Crystal; Space group; Case; Method; Remark; Result; expt.
Hf₂ZrSi₂; P4/mbm; -; r2SCAN; -; heat of formation -0.85 eV atom⁻¹; -
LaWMoSi₂C; Pmmm; -; r2SCAN; metallic, and in good metals electrons carry most of the heat; "bulk/shear modulus ratio 1.56; speed of longitudinal sound waves 6.37 km/s; transverse elastic wave velocity vt 3.75 km/s; Debye sound velocity vD 4.15 km/s; Debye temperature θD 487 K; theoretical minimum κL 1.2 W/mK"; -
Sr2RhPaO6; Fm-3m; -; r2SCAN; -; "E_above_hull 37 meV/atom; cohesive energy 6.12 eV atom⁻¹; crystallographic density Dx 7.05 g/cc; DFT+SOC formation energy -2.887 eV atom⁻¹"; -
Ca₂Rh₅SnSi₂; P4/mbm; -; r2SCAN; -; "unscreened Drude plasma frequency ħω_p 3.00 eV; unscreened plasma energy (minimum over polarisation directions) 2.00 eV; lowest plasmon energy ħω_pl 13.01 eV; plasmonic figure of merit −ε′/ε″ at 633 nm 0.13; solar absorptance αs (opaque) 45 %; luminous transmittance T_lum for a 10 nm thin film 30 %"; -
R-3 Mo3Te4(10-11) on C2/m Ni3Sn4(100); -; -; r²SCAN+rVV10; -; "shortest nearest-neighbor distance across the interface 2.46 angstrom; work function of Mo₃Te₄ minus that of Ni₃Sn₄ 0.79 eV"; -
BiCuOSe; P4/nmm; -; r2SCAN; without LO-TO splitting; highest optical phonon frequency at Γ 419 cm-1; -
Cs₃AuGe₄; Pmmn; -; HSE06 + spin-orbit coupling; -; "intrinsic carrier density at 600 K 9.6e+14 cm^-3; intrinsic carrier density at 900 K 9.8e+16 cm^-3"; -
ZrVPt₆; P4/mmm; -; r²SCAN + spin-orbit coupling; -; orbital moment of V for a-axis magnetisation 0.006 μ_B; -
rock-salt ScN; Fm3̄m; -; HSE06; -; "theoretical smallest direct gap 2.00 eV; crystallographic density Dx 4.33 g/cc"; smallest direct gap 2.1 eV (rock-salt), density 4.21 g/cm³ (cubic, theoretical (fully dense) density)
Ba₂Y₂O₅; C2/m; O vacancy, site 2a at 0 0 0; r²SCAN with HSE06 band edges; further charges may be stable; "number of unpaired electrons (q = +2) 0.00; number of unpaired electrons (q = +1) 1; number of unpaired electrons (q = 0) 0.00"; -
CaO; -; +1.5% uniaxial strain along [110]; rigid-ion Morse (force field); -; lowest zone-center optical phonon frequency (negative if imaginary) 374.7 cm-1; -
ZnGa2GeP4; I-42m; temperature: 300; Boltzmann equation in r²SCAN+rVV10; -; "average κ_lat (r2SCAN+vdW, 300 K) 59.0 W/mK; smallest principal value of the lattice thermal conductivity tensor at 300 K from the Boltzmann transport equation with r²SCAN 58.73 W/mK; ratio of κL in the most conductive direction to that in the least conductive at 300 K (Boltzmann transport, r²SCAN) 1.01; mean relative spectral width of the phonon modes at 300 K from Boltzmann transport theory at the r²SCAN level 0.57 %; fractional contribution of intermode tunnelling to κph at T = 300 K from the phonon Boltzmann equation in r2SCAN 0.36 %"; -
Sr₂AlMoO₆(110); I4/mmm; outermost layer a half layer of Sr₂O₂, subsurface AlMoO₄ and Sr₂O₂, from the bulk band edges; r²SCAN+U; -; E_vac − E_CBM 1.61 eV; -
GaP; -; Sn migration by the interstitial mechanism, zinc-blende, charge +2; RPA+ on r²SCAN's orbitals; -; E_mig for diffusion in three dimensions 1.24 eV; -
L12 ScRh₃; -; -; revPBE; -; heat of formation -0.59 eV atom⁻¹; formation enthalpy -206.8 kJ/mol (powder, direct synthesis calorimetry)
Ta4ZnC2S; P-6m2; -; SevenNet-0 (machine-learned potential); -; lowest zone-center optical phonon frequency (negative if imaginary) 33.06 cm-1; -
RhPtZnGa; Pmmm; -; r2SCAN; -; density of states at the Fermi level with spin-orbit coupling 0.22 per eV per atom; -
V₃Cr₃Ge₂(101̄0); R32; 7.5 Å film; r2SCAN; -; electron work function 4.26 eV; -
full-Heusler Li₂TlBi(111); -; -; r²SCAN+rVV10; -; E_surf 0.47 J/m²; -
Li₂CaCeS₄; P2/m; -; r2SCAN; -; "Ce 5d electron count per atom (filled states) 2.2; Ce 4f electron count per atom (filled states) 1.0; normalized first moment of the occupied Ce 4f projected density of states about the VBM -0.75 eV; S 3p electron count per atom (filled states) 4.9; normalized first moment of the occupied S 3p projected density of states about the VBM -1.41 eV"; -
HgBeTe₂; Pna2₁; at 300 K; r²SCAN+rVV10; -; "a-axis lattice thermal conductivity 1.3 W/mK; lattice thermal conductivity κl in the b direction 1.5 W/mK; lattice thermal conductivity along the c axis 1.6 W/mK"; -
C6H15NO8; P21; -; r²SCAN+rVV10; -; "E_above_hull 132 meV/atom; cohesive energy 4.35 eV atom⁻¹; crystallographic density Dx 1.60 g/cc"; -
Ta₂NbRu; P4/mmm; -; r2SCAN; -; "L* value 84; CIE a* -2; b* 1; colour coordinate C* (CIELAB) 2"; -
Ba3GeS5; Pnma; on the r2SCAN+rVV10 structure; G₀W₀@r²SCAN, plus r²SCAN's shift by spin-orbit coupling; -; theoretical smallest direct gap 3.90 eV; band gap 3.0 eV (orthorhombic, single crystal)